First-principles data

According to DFT (r2SCAN), MgPt$_9$Zn$_2$ (space group P4/mmm, No. 123) has a reflectance at a wavelength of 450 nm of 64 %, a reflectance at a wavelength of 550 nm of 66 %, a reflectance at a wavelength of 633 nm of 63 % and a reflectance at a wavelength of 650 nm of 63 %. According to DFT (r2SCAN), Li$_7$IrO$_6$ (space group R3, No. 146) has an average Li Bader charge of 0.88 e, an average Ir Bader charge of 1.93 e and an average O Bader charge of -1.35 e. At the HSE06 + spin-orbit coupling level, n-type conduction in YScO$_3$ (space group Imma, No. 74) shows a maximum power factor divided by relaxation time at 300 K with a Seebeck coefficient magnitude of at least 100 μV/K of 3.2 ×10¹⁰ W/(m K² s) and a maximum power factor divided by relaxation time at 600 K with a Seebeck coefficient magnitude of at least 100 μV/K of 11 ×10¹⁰ W/(m K² s). At the r2SCAN+rVV10 level, a (001) slab of CsInSb$_4$ (space group Pnma, No. 62) shows a surface energy per unit area of 0.49 J/m^2. According to DFT-LDA, B substituting for Ge in rutile GeO2 (space group P42/mnm) (25% B) (remark: doubtful: the moment doesn't fit the electron count, so bands are partly filled on this k-mesh) has a calculated maximum bandgap in the neighbourhood of the Fermi energy of 1.836 eV and a calculated energy gap between occupied and unoccupied states of 0.000 eV. In experiments on undoped GeO2 (rutile, P42/mnm), the band gap is 4.68 eV (10 K, optical absorption). According to DFT (r2SCAN), Sr$_2$Pd$_4$AlSn$_3$ (space group P$\bar{4}$m2, No. 115) has a cell volume per atom of 22.5 Å³/atom. According to EV93, ZrSiC2 (space group P63mc) has a directionally averaged hole effective mass (harmonic mean) of 0.286 m₀. At the DFT (r2SCAN) level, SrPd$_3$Si (space group Imma, No. 74) shows an average Sr Bader charge of 1.45 e, an average Pd Bader charge of -0.68 e and an average Si Bader charge of 0.59 e. At the DFT (r2SCAN) level, Ti$_3$MoC$_4$ (space group I4/mmm, No. 139) shows a distance between the nearest titanium and carbon atoms of 2.14 Å and a distance between the nearest molybdenum and carbon atoms of 2.16 Å. According to DFT (r2SCAN), triclinic NaSc3H14P8O24 (space group P-1, no. 2) has an elastic tensor component C$_{24}$ of 15.7 GPa, an elastic tensor component C$_{25}$ of -3.6 GPa, an elastic tensor component C$_{26}$ of -7.2 GPa, an elastic tensor component C$_{34}$ of 1.5 GPa, an elastic tensor component C$_{35}$ of 8.0 GPa and an elastic tensor component C$_{36}$ of -4.6 GPa. According to r2SCAN+D3(BJ)-ATM, C3H6Cl6Si3 (space group P-1) (at 1 GPa) has a calculated smallest direct gap of 5.872 eV. At the DFT (r2SCAN) level, Zr2Pd9Bi (space group P4/mmm) shows a small-sphere absorption in water over the 400–700 nm range of 9.8 μm²/μm³ and a small-sphere absorption in water over the 700–1350 nm range of 3.1 μm²/μm³. At the r2SCAN+DMFT at 600 K level, Mn$_3$SiO$_8$ (space group C2/m, No. 12) (double counting: following, kelvin: 600) shows a DMFT magnetic-ion character of the band-edge states (lesser of the two edge values, 0 if there is no gap or a broad band defines it) of 50 %. According to DFT (r2SCAN), RbAcSiO$_4$ (space group P2$_1$/m, No. 11) has a ΔE$_{hull}$ of 29 meV atom⁻¹, an energy of cohesion of 5.99 eV per atom, a density ρ of 5.20 g cm⁻³ and a formation energy per atom including spin-orbit coupling of -3.091 eV per atom. At the DFT (r2SCAN) level, MnPd$_4$Sb (space group C2/m, No. 12) shows a D(E$_F$) with spin-orbit interaction of 0.44 per eV per atom. At the r2SCAN with HSE06 band edges level, a lanthanum substitutional on strontium in SrMgF$_4$ (space group Cmc2$_1$, No. 36) (defect formation energy minimized over growth conditions) (remark: further charges may be stable) shows a charge-state +1 formation energy (E$_F$ at the VB maximum) of -7.00 eV. At the hybrid DFT (HSE06) level, WTe$_3$O$_{12}$ (space group P$\bar{1}$, No. 2) shows a ΔE$_f$ of -1.10 eV per atom. According to r2SCAN+rVV10, SrLa$_2$YSe$_4$ (space group P2/m, No. 10) has a principal EFG component V$_{zz}$ at the Sr site of -0.57 ×10²¹ V/m², an asymmetry parameter η of the Sr EFG tensor of 0.36, a magnitude of C$_Q$(Sr) of 4.22 MHz, a frequency of the uppermost Sr NQR line of 0.696 MHz, a principal EFG component V$_{zz}$ at the Y site of 0.32 ×10²¹ V/m² and an asymmetry parameter η of the Y EFG tensor of 0.42. At the hybrid DFT (HSE06) level, K$_2$InVF$_6$ (space group P$\bar{1}$, No. 2) shows a calculated E$_g$ of 3.47 eV. At the PBEsol+DMFT at 600 K with a fixed double counting, paramagnetic level, FeAsS (space group P21/c) shows an energy gap from paramagnetic DMFT of 0.4 eV, an instantaneous local moment from dynamical mean-field theory of 1.618 μB and a long-time local moment from DMFT of 0.06 μB. When FeAsS (P21/c) is measured, the band gap is 0.78 eV. According to DFT (r2SCAN), CsCl-type LaZn (space group Pm-3m) (remark: metallic, and in good metals electrons carry most of the heat) has a Pugh's ratio B/G of 1.82, a longitudinal sound velocity v$_L$ of 3.66 km s⁻¹, a transverse elastic wave velocity v$_t$ of 2.06 km s⁻¹, a Debye sound velocity v$_D$ of 2.30 km s⁻¹, a Debye temperature of 229 K and a glass limit of κ$_{lat}$ of 0.49 W/(m·K). According to r2SCAN+rVV10, NaMnPaSe$_4$ (space group Imma, No. 74) has a total magnetic moment per atom of 0.00 μ_B/atom. According to hybrid DFT (HSE06), Al on Ga's site next to Li on Zn's site in InGaZnO4 (space group P2/m) (an ordered alloy) has a (1+/0) level relative to the valence band maximum of 0.23 eV, a donor ionization energy (1+/0) of 2.75 eV, an acceptor ionization energy (0/1−) of 0.48 eV and a (0/1−) level's depth below the conduction band minimum of 2.50 eV. At the hybrid DFT (HSE06) level, LaBiMn$_2$O$_6$ (space group Pmc2$_1$, No. 26) shows a calculated E$_g$ of 1.45 eV. At the DFT (r2SCAN) level, EuFeOSe (space group P4/nmm, No. 129) shows an unscreened Drude plasma frequency ħω_p of 1.17 eV, a lowest bare plasma energy over all polarisations of 0.54 eV, a lowest plasmon energy ħω_pl of 14.94 eV, a fraction of incident sunlight absorbed by an opaque specimen of 75 %, a visible transmittance T$_{vis}$ at a film thickness of 10 nm of 60 % and a hyperbolic bandwidth of 0.00 eV. At the hybrid DFT (HSE06) level, BaSrMgS$_3$ (space group Pnma, No. 62) shows a calculated minimum direct band gap of 3.42 eV and a calculated band gap with SOC of 3.41 eV. At the r2SCAN+rVV10 level, RbCd$_4$As$_3$ (space group R$\bar{3}$m, No. 166) shows an interband part of Im ε(ω) at a photon energy of 0.5 eV of 1.4, an interband part of Im ε(ω) at a photon energy of 0.75 eV of 1.9, an interband part of Im ε(ω) at a photon energy of 1 eV of 3.0, an interband part of Im ε(ω) at a photon energy of 1.25 eV of 4.6, an interband part of Im ε(ω) at a photon energy of 1.5 eV of 7.9 and an interband part of Im ε(ω) at a photon energy of 2 eV of 7.9. At the hybrid DFT (HSE06) level, BaInSb (space group P3m1, No. 156) shows a calculated E$_g$ of 0.66 eV. At the DFT (r2SCAN) level, Sc$_2$MnFeGe$_2$C (space group Cm, No. 8) shows an elastic tensor component C$_{11}$ of 187 GPa, an elastic tensor component C$_{12}$ of 69.8 GPa, an elastic tensor component C$_{13}$ of 51.6 GPa, an elastic tensor component C$_{22}$ of 187 GPa, an elastic tensor component C$_{23}$ of 99.8 GPa and an elastic tensor component C$_{33}$ of 192 GPa. According to hybrid DFT (HSE06), Fe15O16 (space group C2/m) has a max abs(m) in Fe atomic spheres of 3.69 μB and a max abs(m) in O atomic spheres of 0.11 μB. According to r2SCAN+U, MnCrF$_5$ (space group C2/c, No. 15) (remark: the magnetic order is undecided) has a maximum local magnetic moment of 4.18 μB, a net magnetization of 1.03 T and an energy by which FM order is favored over the best competing order of 0.0 meV per magnetic atom. At the hybrid DFT (HSE06) level, a (100) slab of SrAu$_3$Si$_2$ (space group C2/m, No. 12) (14.6 Å thick film) (remark: doubtful) shows a density of states within about 0.2 eV of the Fermi energy of 0.218 states/eV per atom.